First-principles data

HISS+SOC gives Cu2ZnGeSe4 in I-4 (on the lattice of Cu2ZnSnSe4) a calculated bandgap energy of 1.19 eV. When unstrained Cu2ZnGeSe4 (I-4) is measured, the band gap is 1.38 eV (powder, diffuse reflectance).
HSE06+D3 predicts that InZn₂LiTe₄ in I4̄2m has a calculated bandgap energy of 2.43 eV.
HSE06 hybrid DFT gives InCs₂H₅ in P4/mmm (under uniaxial strain of +2% in the [110] direction) a calculated bandgap energy of 2.51 eV.
an optimally tuned hybrid with spin-orbit coupling predicts that TaBO₄ in I4₁/amd has a calculated bandgap energy of 5.93 eV.
HSEsol gives Si₃C in P31m a calculated bandgap energy of 1.42 eV.
HSE06+D3(BJ) predicts that TeOF₂ in Pca2₁ has a calculated bandgap energy of 4.73 eV.
G0W0 with spin-orbit coupling gives Te₂SO₇ in Pmn2₁ a calculated bandgap energy of 5.70 eV.
r2SCAN+rVV10 predicts that In₂Sr₃As₄ in C2/c has a calculated bandgap energy of 1.04 eV.